First-principles data

With DFT-r2SCAN, we obtain for tetragonal Ti₄InGe₇ (I4̄m2, #119) an elastic constant (C11) of 227 GPa, an elastic constant (C12) of 90.9 GPa, an elastic constant (C13) of 54.9 GPa, an elastic constant (C33) of 186 GPa, an elastic constant (C44) of 69.0 GPa and an elastic constant (C66) of 103 GPa. Calculations on monoclinic Ca₄RuSn (C2/c, #15) with DFT-r2SCAN yield a states at the Fermi level per eV per atom of its element (Ca 3d) of 0.33, a states at the Fermi level per eV per atom of its element (Ru 4d) of 0.49, a states at the Fermi level per eV per atom of its element (Sn 5s) of 0.022 and a states at the Fermi level per eV per atom of its element (Sn 5p) of 0.37. With DFT-HSE06, we obtain for free carriers (electrons) in monoclinic TmP₅ (P2₁/m, #11) a Seebeck coefficient at 900 K (doping 1e+18 per cm³) of -342 μV/K, a Seebeck coefficient at 900 K (doping 1e+19 per cm³) of -359 μV/K and a Seebeck coefficient at 900 K (doping 1e+20 per cm³) of -179 μV/K. With SCAN+rVV10, we obtain for tetragonal MgO (P4₂/mnm, #136) (under uniaxial strain of -0.5% in the [110] direction) a volume of 12 Å³ per atom. As measured, unstrained MgO (Fm-3m) has a volume of 9.28 Å³/atom (77 K, diffraction). With DFT-r2SCAN, we obtain for Na2Cu2MnTe4 (C2/m) a net moment of 0.4 μB per atom. Calculations on CuGaSiSe4 (I-4) with DFT-r2SCAN yield a lattice thermal conductivity in its best direction at 300 K by the Boltzmann equation in r2SCAN of 8.93 W/(m K). Calculations on reedmergnerite (NaSi₃BO₈) with DFT-r2SCAN yield a quadrupole coupling size (B) of 0.264 MHz and a highest NQR line (B) of 0.136 MHz. Calculations on tetragonal MgGa₂Te₄ (I4̄, #82) with r2SCAN and r2SCAN+rVV10 yield a highest polar longitudinal frequency of 272 cm-1. Calculations on I-42d CuAlTe2(001) on F-43m InAs(100), fit 2 with r2SCAN+rVV10 yield a shortest distance across of 2.36 Å. Calculations on the (001) surface of CoNi5 (C2/m) (ending in Ni over Ni and Co) with DFT-r2SCAN yield a work function of 4.5 eV. With DFT-r2SCAN, we obtain for monoclinic Ta₄BSe₅ (C2/m, #12) a computed band gap with spin-orbit coupling of 0.00 eV. With DFT-HSE06, we obtain for monoclinic B₂₅C₆N₂₅ (Pm, #6) a computed least direct gap of 3.52 eV.